Simulation summary

When Pnma ZrPtGe(100) on Pm-3m PbTiO3(100) is calculated with r2SCAN+rVV10, the shortest distance across is 2.16 Å and the interface dipole is -0.21 eV. We ran DFT (r2SCAN) on TiVMn [Imma, no. 74] and found that its bulk modulus is 110 GPa. We ran OFR2 on CaCrRh2 [P4/mmm, no. 123] and found that its volume is 16.0 Å³ per atom. When SrIrCu2 [R3m, no. 160] is calculated with DFT (r2SCAN), the nearest neighbours (Ir–Cu) is 2.47 Å, the nearest neighbours (Cu–Cu) is 2.50 Å and the nearest neighbours (Sr–Cu) is 2.85 Å. When CaY3In4 [R-3m, no. 166] is calculated with r2SCAN+rVV10, the volume is 26.4 Å³ per atom. When C26H16N4O4 [P-1, no. 2] is calculated with r2SCAN+rVV10 shifted to the HSE06 gap, the refractive index at long wavelengths is 1.94, the electronic permittivity is 3.76, the refractive index at 589 nm is 2.10, the birefringence at long wavelengths is 0.406, the birefringence at 589 nm is 0.617 and the onset of direct absorption at 1 per μm is 2.42 eV. When rock-salt InAs is calculated with PET-MAD-S 1.6 (machine-learned potential), the volume is 23.0 Å³ per atom. In experiments on InAs (F-43m), the volume is 27.79 Å³/atom (diffraction). When Rh2Cu3 [R-3m] (+0.5% biaxial strain in the (0001) plane) is calculated with HSE03, the computed band gap is 0.00 eV. We ran MACE-MPA-0 (machine-learned potential) on Co5PdGe3 [Amm2] and found that its lowest optical phonon at the zone centre (negative if imaginary) is 83.85 cm⁻¹. When Al0.1875Ga0.8125N/In0.125Al0.875N on Al0.1875Ga0.8125N(0001) is calculated with HSE06 + SOC, the electron barrier from the first layer into the second is 0.436 eV, the computed first layer's gap is 3.603 eV and the computed second layer's gap is 4.377 eV. When SrCaS2 [R-3m] is calculated with DFT (PBEsol), the volume is 24.4 Å³ per atom. We ran DFT (r2SCAN) on a nearest-neighbor Ge_Ga–Cl_O pair in beta-Ga2O3 [C2/m, no. 12] and found that its lowest energy found relative to the nearest pair (charge +2, 3.53 Å apart) is -0.32 eV, its lowest energy found relative to the nearest pair (charge +2, 3.65 Å apart) is -0.34 eV and its lowest energy found relative to the nearest pair (charge +2, 4.4 Å apart) is -0.42 eV. We ran r2SCAN+rVV10 on Ba4PdPt [C2/c, no. 15] and found that its states at Fermi level with spin-orbit coupling is 0.50 per eV per atom. We ran DFT (r2SCAN) on a dilute solid solution of germanium in gamma TiAl (remark: it replaces Al) and found that its heat of solution at saturation is 0.62 eV and its change of volume is -2.4 Å³ per solute atom. When Sr6Pd2In [Immm, no. 71] is calculated with DFT (r2SCAN), the volume is 35.6 Å³ per atom. When AgPu(SO4)2 [C2/m] is calculated with r2SCAN shifted to the HSE06 gap, the onset of direct absorption at 1 per μm is 4.72 eV, the computed onset above band gap is 1.00 eV, the onset of direct absorption at 10 per μm is 6.69 eV, the direct absorption at 589 nm is 0.00 per μm and the efficiency of an ideal solar cell 0.5 μm thick by direct absorption is 0.0 %.